Calculated properties

Ba2ZrSnO6 (space group P4/mmm)
functional: evGW@r²SCAN
calculated band gap: 6.05 eV
expt.: BaZr0.5Sn0.5O3 (alloy, Pm-3m): band gap 4.2 eV (UV-vis diffuse reflectance at room temperature)

VRh3 (space group P6_3/mmc)
functional: r2SCAN meta-GGA
density of states within about 0.2 eV of the Fermi level: 0.614 states/eV per atom

TiCoRhZn (space group F-43m)
functional: r2SCAN meta-GGA
states at the Fermi level per eV per atom of its element (Ti 3d): 0.31
states at the Fermi level per eV per atom of its element (Co 3d): 0.21
states at the Fermi level per eV per atom of its element (Rh 4d): 0.14
states at the Fermi level per eV per atom of its element (Zn 3d): 0.006

Sr3Ga2As4 (space group C2/c), p-type carriers
functional: HSE06+SOC
Seebeck coefficient at 600 K (doping 1e+18 per cm³): 456 μV/K
Seebeck coefficient at 600 K (doping 1e+19 per cm³): 264 μV/K
Seebeck coefficient at 600 K (doping 1e+20 per cm³): 109 μV/K